Computed values

SnS [Ama2]
functional: hybrid DFT (HSE06)
calculated least direct gap: 1.35 eV
calculated band gap with spin-orbit coupling: 0.67 eV
measured: SnS (alpha-SnS, orthorhombic Pnma): band gap = 1.05 eV; SnS (orthorhombic, Pnma): smallest direct gap = 1.3 eV (approximate)

Sr₂AuAs [Fm3̄m]
functional: hybrid DFT (HSE06)
calculated least direct gap: 1.06 eV
density: 6.66 g/cm³
energy above competing phases: 48 meV/atom

CsMnP [P4/nmm]
functional: r2SCAN+rVV10
calculated least direct gap: 0.89 eV

BaTiO3 [P63/mmc], no spin
functional: r2SCAN+rVV10
calculated least direct gap: 2.23 eV
measured: BaTiO3 (tetragonal, P4mm): smallest direct gap = 3.13 eV (single crystal, 298 K, from k^2 extrapolation, optical absorption edge)